{"formula": "CuGa2SiN4", "sg": "P-6m2", "case": "(0001) biaxial strain, ε = +1.5%", "xc": "PBEsol", "strain normal to the (0001) plane [%]": -1.070}
{"formula": "LiAcSi", "sg": "P63/mmc", "xc": "r²SCAN", "density [g/cm³]": 5.63, "cohesive energy [eV/atom]": 3.81, "states at Fermi level [per eV per atom]": 0.09}
{"formula": "PbO", "sg": "P213", "xc": "r²SCAN+rVV10", "volume [Å³ per atom]": 19, "observed": "PbO (P4/nmm): volume = 19.63 Å³/atom (78 K, diffraction)"}
{"formula": "NaTcO3", "sg": "Pm-3m", "xc": "r²SCAN", "least plasma energy over polarisations [eV]": 4.28, "share of sunlight that a flat surface absorbs [%]": 41, "share of daylight that a film 20 nm thick passes [%]": 72}
{"formula": "SrAlH4Cl", "sg": "P3m1", "xc": "an estimate of Eu²⁺'s light (r²SCAN+U ΔSCF and a learned potential's force constants, scaled to measurement)", "estimated energy of Eu²⁺'s 5d-4f emission [eV]": 3.01}
{"formula": "Zn2GaSbN4", "sg": "Pmn21", "xc": "r²SCAN+D4", "formation energy [eV per atom]": -0.2}
{"formula": "double perovskite Sr2CrRuO6", "sg": "Fm-3m", "case": "transition: Curie", "xc": "r²SCAN linear response, mean field", "mean-field Curie temperature by linear response [K]": 831}
{"formula": "willemite-II Si3N4", "case": "(111) biaxial strain, ε = -1.5%", "xc": "PBE", "lowest optical phonon at the zone centre (negative if imaginary) [cm⁻¹]": 273.7, "mean electronic relative permittivity": 4.654, "long-wavelength refractive index (mean over directions)": 2.157, "birefringence (extraordinary less ordinary index)": 0.020, "observed": "unstrained Si3N4 (amorphous): electronic permittivity = 3.8, refractive index = 2.05 (infrared)"}
{"formula": "3R-CaSi2", "case": "-1.2% [11-20] uniaxial strain", "xc": "PBEsol", "remark": "doubtful: the k-mesh, or the interpolation on it, may be too coarse", "electron-phonon coupling constant λ": 0.159}
{"formula": "ScPd3H2", "sg": "I4/mmm", "xc": "r²SCAN", "volume [Å³ per atom]": 11}
{"formula": "SnSi5C6", "sg": "Cm", "xc": "GFN1-xTB (tight binding)", "hole mass (harmonic mean over directions) [m_e]": 1.301, "shear modulus (Hill average) [GPa]": 119.3, "Young's modulus (Hill average) [GPa]": 297.2, "Poisson's ratio (Hill average)": 0.246, "Vickers hardness (empirical estimate) [GPa]": 18.01}
{"formula": "RuOsAl4", "sg": "Cmmm", "xc": "PBEsol", "shear modulus (Hill average) [GPa]": 139.1, "Young's modulus (Hill average) [GPa]": 335.7, "highest zone-centre vibration of the computed cell [cm⁻¹]": 457.5, "energy of mixing from OsAl2 and RuAl2 in the I4/mmm structure [meV/atom]": -1.497, "Poisson's ratio (Hill average)": 0.206, "longitudinal speed of sound in a polycrystal [km/s]": 6.837}
{"formula": "CaMnSi2O6", "sg": "C2/c", "xc": "r²SCAN+U", "density [g/cm³]": 3.54, "energy above competing phases [meV/atom]": -7, "observed": "density = 3.56 g/cm³ (johannsenite)"}
{"formula": "BaYMn2O5", "sg": "P4/mmm", "case": "double counting: following, kelvin: 600", "xc": "PBEsol+DMFT at 600 K, paramagnetic", "paramagnet's gap by DMFT [eV]": 0.0, "paramagnet's largest lasting local moment along one axis by DMFT [μB]": 4.3, "largest instantaneous local moment along one axis by DMFT [μB]": 4.36}
{"formula": "MgSb2", "sg": "I4/mcm", "xc": "PBE", "density of states within about 0.2 eV of the Fermi level [states/eV per atom]": 0.437}
{"formula": "brucite-type CdH2O2", "xc": "r²SCAN+D3(BJ)", "calculated band gap [eV]": 2.2, "observed": "CdH2O2 (P-3m1): band gap = 4.45 eV (nanostructure, 40 nm, optical absorption)"}